We ran WC on Au₃In (#225) and found that its volume is 18.3 Å^3/atom. When Au3In (Pmmn) is measured, the volume is 17.98 Å³/atom (diffraction).
We ran r²SCAN on Ta₂InS₆ (#164) and found that its wavelength of the reflectance dip is 660 nm and its R_min at the reflectivity dip is 34 %.
We ran r²SCAN on Ni₃LaAs₂ (#12) and found that its real part ε_1 of the complex permittivity for 633 nm light is 1.5 and its imaginary permittivity ε″ at 633 nm is 16.
When NbSr₂O₄ (#139) is calculated with r²SCAN, the net magnetic moment μ is 0.00 μ_B/atom.
When a vacancy on the Bi sublattice in BiAg₂SbS₄ (#74) is calculated with r2SCAN with HSE06 band edges (remark: By its imaginary polar vibration the perfect crystal would distort at 0 K, and these numbers are for the undistorted form), the acceptor ionization energy (0/-) is 0.00 eV, the acceptor level (0/-) below E_c is 1.01 eV, the double acceptor level (-/2-) above E_v is 0.00 eV, the double acceptor level (-/2-) below E_c is 1.01 eV, the triple acceptor level (2-/3-) above E_v is 0.01 eV and the triple acceptor level (2-/3-) below E_c is 1.00 eV.
We ran HSE06 on Ba₄SeCl₆ (#44) and found that its calculated VBM–CBM gap is 3.65 eV.
When GaNb₄C₂As (#187) is calculated with r²SCAN, the plasma energy ħω_p is 4.25 eV, the v_F,rms is 5.50 ×10⁵ m/s, the ρ_0 × λ is 15.9 ×10⁻¹⁶ Ω m², the smallest intraband plasma frequency is 2.33 eV, the max. plasma freq. is 4.93 eV and the product of bulk resistivity and mean free path (ρ_0λ) along the optimal axis is 12.0 ×10⁻¹⁶ Ω m².
We ran r²SCAN on AlZnSc₂ (#225) and found that its scandium 3d occupation number per atom is 2.0, its band center ε_3d − E_F of occupied Sc states is -1.62 eV, its zinc 3d occupation number per atom is 9.9, its band center ε_3d − E_F of occupied Zn states is -7.30 eV, its aluminum 3p occupation number per atom is 2.9 and its band center ε_3p − E_F of occupied Al states is -2.19 eV.